First-principles data

Q: What does r²SCAN+rVV10 give for C₁₆H₁₇NO₄S₂ (space group No. 2)?
A: The per-atom electron population of the occupied C(2p) states is 2.7, the occupied C 2p band centre relative to the VBM is -5.58 eV, the per-atom electron population of the occupied H(1s) states is 0.7, the occupied H 1s band centre relative to the VBM is -5.82 eV, the per-atom electron population of the occupied O(2p) states is 4.3 and the occupied O 2p band centre relative to the VBM is -4.41 eV.

Task: estimate the DFT (r2SCAN) result for LaNiCu₂ (space group No. 63).
Answer: DOS at the Fermi level 0.51 per eV per atom

Task: estimate the hybrid DFT (HSE06) result for VNO (space group No. 14).
Answer: theoretical Eg 1.48 eV

Task: estimate the mBEEF result for tetragonal LiYO₂.
Answer: formation energy -3.21 eV per atom

Q: What does hybrid DFT (HSE06) give for K₃NaCr₂Br₉ (space group No. 164)?
A: The largest unsigned sphere-projected magnetic moment among chromium sites is 3.25 μ_B.

Task: estimate the DFT (LDA) result for Mn₃CrAl₂B₄ (space group No. 8).
Answer: electronic density of states near the Fermi level (within about 0.4 eV) 0.631 states/eV per atom and largest atomic spin magnetic moment 0.000 μ_B

Q: What does DD-RSH-CAM give for a F-on-Se substitution in tungsten sulfoselenide (space group No. 187) (remark: further charges may be stable)?
A: The (+/0) donor level above the valence band is 1.02 eV and the donor ionization energy (+/0) is 0.23 eV.

Q: What does r²SCAN+rVV10 give for NaTlSn2I6 (space group R3)?
A: The theoretical smallest direct gap is 1.43 eV and the theoretical band gap including spin-orbit coupling is 1.12 eV.

Task: estimate the DFT (r2SCAN) result for TiMo₄ (space group No. 166).
Answer: Eliashberg coupling constant λ 0.23, Σλ_ν/λ for the three lowest phonon branches (ν = 1–3) 25 %, superconducting transition temperature 0.00 K, anisotropic superconducting transition temperature 0.00 K, γ (with electron-phonon mass enhancement) 6.5 mJ/(K² mol of formula units) and Fermi-level density of states g(EF) summed over spin 0.45 per eV per atom

Task: estimate the hybrid DFT (HSE06) result for 4H-AlN (space group P63mc).
Answer: theoretical smallest direct gap 5.57 eV
Experiment gives AlN (4H, P63mc) a band gap of 5.9 eV (film, 298 K, approximate value, epitaxial layer on 4H-SiC, reflectance spectra).

Task: estimate the r²SCAN+rVV10 with HSE06 band edges result for a N monovacancy in C₉H₁₀N₄S₂ (space group No. 2) (Wyckoff position 2i (0.39, 0.29, 0.87), chemical potentials set by the decomposition products).
Answer: formation energy at the VBM for charge state +1 2.82 eV, formation energy at the VBM for charge state 0 3.67 eV, formation energy at the VBM for charge state -1 4.99 eV and formation energy at the VBM for charge state -2 9.68 eV

Q: What does DFT (r2SCAN) give for RbCu₃Se₂ (space group No. 164)?
A: The mass density is 4.42 g/cm³, the energy relative to the most stable decomposition products is 32 meV per atom and the cohesive energy is 3.42 eV per atom.

Task: estimate the DFT (r2SCAN) result for Mn₆CoRu (space group No. 65).
Answer: K0 118 GPa

Task: estimate the r²SCAN+D4 result for Bi₃SbTe₆ (space group No. 11).
Answer: sliding barrier ΔE_slide 21.46 meV/Å² and sliding energy barrier (higher value if there are two interlayer gaps) 21.46 meV/Å²

Q: What does DFT (r2SCAN) give for Sn-119 Moessbauer spectrometry of MgIr₂Sn (space group No. 123)?
A: The Sn Mössbauer isomer shift with respect to CaSnO₃ or SnO₂ is 1.00 mm/s, the quadrupole splitting ΔEQ of Sn is 0.31 mm/s, the electric field gradient (EFG) Vzz at tin nuclei is -3.68 ×10²¹ V/m² and the electric field gradient asymmetry η at the tin nucleus is 0.00.

Q: What does DFT (r2SCAN) give for TmMgSn (space group No. 139)?
A: The mean interband ε″ (800–2500 nm) is 23.

Q: What does DFT (r2SCAN) give for MoP (space group P-6m2)?
A: The cell volume per atom is 14.4 Å³/atom.
In experiments on it, the volume is 14.35 Å³/atom (diffraction).

Q: What does DFT (r2SCAN) give for Ba₂Pd₄Sn₃Sb (space group No. 115)?
A: The Im ε_inter at ħω = 3 eV is 6.8 and the Im ε_inter at ħω = 5 eV is 6.6.

Task: estimate the DFT-PBEsol result for Ti₂InZn (space group No. 123).
Answer: formation energy -0.21 eV per atom

Task: estimate the DD-r²SCANH result for Mg₂AsN₃ (space group No. 36).
Answer: theoretical minimum direct band gap 5.049 eV and 50th-percentile optical transition energy 10.32 eV

Task: estimate the r²SCAN+rVV10 with HSE06 band edges result for Se on I's site in RbI3 (space group Pnma) (site 4c at 0.13 0.25 0.54).
Answer: (+/0) donor level above the valence band 1.03 eV, donor ionization energy (+/0) 1.55 eV, acceptor ionization energy (0/-) 1.05 eV and (0/-) acceptor level below the conduction band 1.53 eV

Task: estimate the r²SCAN+U result for SrMn₃(P₂O₇)₂ (space group No. 14).
Answer: effective valence band density of states (300 K) 5.6e+20 per cm³, spacing between the uppermost valence band and the next one of like spin 0.00 eV and magnitude of the VBM offset between spin channels 0.20 eV

Task: estimate the DFT (r2SCAN) result for Y2ScGaO (space group P4/mmm).
Answer: CIELAB lightness 81, CIE a* 1, b* (CIELAB color) 6 and chroma (C*ab) 6

Task: estimate the vdW-DF-cx result for CaPdAl₆ (space group No. 123) (biaxial ε∥ = -2.4%, (001) plane) (remark: doubtful).
Answer: strain energy per atom 6.646 meV per atom